First-principles data

T′-Nd2CuO4 (space group I4/mmm); r2SCAN meta-GGA (remark: without LO-TO splitting); ω_max(Γ): 513 1/cm; vs observed: highest zone-centre phonon 511 cm⁻¹ (tetragonal T' structure, single crystal, infrared reflectivity)
K2PbUS4 (space group P2/m); r²SCAN+rVV10; cell volume per atom: 27.3 Å^3/atom
monoclinic rubidium neodymium uranium sulfide Rb2Nd2US6 (space group #12); r²SCAN+rVV10; cell volume per atom: 31.1 Å^3/atom
tetragonal tantalum dioxide (space group #141); r2SCAN meta-GGA; Ta 5d contribution to N(E_F) in states per eV per Ta atom: 0.50; O 2p contribution to N(E_F) in states per eV per O atom: 0.061
ScIn(PO4)2 (space group I-4m2), at 300 K; r2SCAN meta-GGA; 50% thermal conductivity accumulation frequency at 100 nm grain size: 107 1/cm; 90% thermal conductivity accumulation frequency at 100 nm grain size: 298 1/cm
tetragonal intermetallic HfV3 (space group #129); RPA@r²SCAN (remark: doubtful: it includes the strain energy of another functional's geometry); enthalpy of formation: 0.09 eV per atom
tetragonal iron thiogallate (space group #82); r2SCAN meta-GGA; energy separation to the next valence band of the same spin: 1.07 eV
trigonal bismuth iron platinum oxide BiFePtO6 (space group #163); r²SCAN+U; 11 component of the elastic stiffness tensor in Voigt notation: 261 GPa; 12 component of the elastic stiffness tensor in Voigt notation: 103 GPa; 13 component of the elastic stiffness tensor in Voigt notation: 105 GPa; 33 component of the elastic stiffness tensor in Voigt notation: 162 GPa; 44 component of the elastic stiffness tensor in Voigt notation: 106 GPa; 15 component of the elastic stiffness tensor in Voigt notation: 0.4 GPa
tetragonal potassium magnesium hydride K3Mg2H7 (space group #139); r2SCAN meta-GGA; energy offset between the first and second valence bands: 0.16 eV
tetragonal strontium selenide SrSe2 (space group #140), at 300 K; r²SCAN+rVV10; lattice thermal conductivity κ_L in the a direction: 3.5 W m⁻¹ K⁻¹; phonon thermal conductivity along b: 3.5 W m⁻¹ K⁻¹; c-axis lattice thermal conductivity: 2.9 W m⁻¹ K⁻¹
HfSiO4 (space group I41/amd), Al on Si's site next to La on Hf's site; HSE06 hybrid DFT (remark: Al_Si–La_Hf can rearrange into a lower defect); binding energy of the complex (Fermi level in the middle of the gap, isolated defects minus complex): -0.47 eV; binding energy of the complex (Fermi level at the conduction band minimum, isolated defects minus complex): -0.47 eV
triclinic PtSe2F (space group #2); r²SCAN+rVV10; shortest Se–F distance: 1.85 Å; shortest Pt–Se distance: 2.46 Å
tetragonal intermetallic TaPt6Al (space group #123); r²SCAN-L; cell volume per atom: 15.5 Å^3/atom
Rb2Ga2O(BO3)2 (space group P21/c); r2SCAN meta-GGA; mean Bader basin volume V_Bader of Rb: 26.5 Å3; mean Bader basin volume V_Bader of Ga: 8.8 Å3; mean Bader basin volume V_Bader of B: 1.7 Å3; mean Bader basin volume V_Bader of O: 17.4 Å3
orthorhombic Si2Ge3C (space group #44); SCAN+rVV10; average DOS within approximately ±0.2 eV of the Fermi level: 0.026 states/eV per atom
tetragonal intermetallic Sr3Zn (space group #123); r²SCAN+rVV10; shear modulus: 12 GPa; modulus of elasticity in tension: 29 GPa
tetragonal La2TiCuAs2O2 (space group #115); HSE06 hybrid DFT; calculated VBM–CBM gap: 0.00 eV
orthorhombic cesium selenide (space group #43); r²SCAN+rVV10; bandgap pressure coefficient α_P: 218 meV/GPa; calculated V(dE_g/dV): -2.75 eV; calculated logarithmic volume derivative of the minimum direct bandgap: -2.71 eV; bulk modulus B: 12.6 GPa
amorphous Al0.5Nb0.35Ti0.15O1.93; r²SCAN+rVV10 (remark: a learned potential made the glass); dielectric constant (electronic part): 4.00; ε_s: 14.7
tetragonal VIr; vdW-DF-cx; average DOS within approximately ±0.4 eV of the Fermi level: 1.085 states/eV per atom
tetragonal intermetallic La3CoBi (space group #140); r²SCAN+rVV10; enthalpy of formation: -0.53 eV per atom
6R-calcium disilicide (space group #166); HSE06 + SOC; 300 K thermoelectric power (TEP) without doping: -11 μV K⁻¹; 600 K thermoelectric power (TEP) without doping: -21 μV K⁻¹; 900 K thermoelectric power (TEP) without doping: -28 μV K⁻¹
monoclinic MgB12C2 (space group #15); r2SCAN meta-GGA (remark: without LO-TO splitting); ω_max(Γ): 1103 1/cm
monoclinic intermetallic MgIn2 (space group #15), (001) surface, 20.6 Å film; HSE06 hybrid DFT (remark: doubtful: it includes the strain energy of another functional's geometry); E_surf: 0.57 J/m^2